Computed values

r2SCAN meta-GGA gives a configurationally random alloy of Hf0.1Zr0.9O2 (Pbca) a formation energy of -3.73 eV per atom.

r2SCAN meta-GGA gives ordered Sc2Te0.5S2.5 (C2/m) a formation energy of -1.93 eV per atom.

r²SCAN+D4 gives Y3N2 (Fddd) a formation energy of -1.57 eV per atom.

PET-OMAD-S (machine-learned potential) gives Cd4Hg2S3TeSe2 (Cm) a formation energy of -0.41 eV per atom.

r2SCAN meta-GGA predicts that Ni4Cd (I4/m) has a formation energy of 0.13 eV per atom.

r2SCAN meta-GGA predicts that Li3NpSn2S6 (C2/m) has a formation energy of -1.18 eV per atom.

r2SCAN meta-GGA gives YbAl3 (Pm-3m) (remark: doubtful) a formation energy of -0.39 eV per atom. When it is measured, the formation enthalpy is -130 kJ/mol (powder, direct calorimetry).

r²SCAN+U predicts that HfV2O5 (C2/c) has a formation energy of -2.97 eV per atom.

r2SCAN meta-GGA predicts that Sr2IrAgAl4 (Amm2) has a formation energy of -0.49 eV per atom.

r2SCAN meta-GGA predicts that RbAl(SeO4)2 (P-3) has a formation energy of -1.50 eV per atom.

r²SCAN+rVV10 predicts that Ba6Rh2AsI3 (C2/m) has a formation energy of -1.22 eV per atom.

r²SCAN+rVV10 gives TlCu2HgBr6 (R-3) a formation energy of -0.47 eV per atom.

r²SCAN+rVV10 gives Rb2PaOCl5 (I4mm) a formation energy of -2.50 eV per atom.

r2SCAN meta-GGA predicts that Zr2ZnN (P6_3/mmc) has a formation energy of -1.06 eV per atom.

HSE06 hybrid DFT predicts that ZrIrCo4 (F-43m) (remark: doubtful: it includes the strain energy of another functional's geometry) has a formation energy of -0.27 eV per atom.

HSE06 hybrid DFT gives HfPdAgZn (F-43m) a formation energy of -0.38 eV per atom.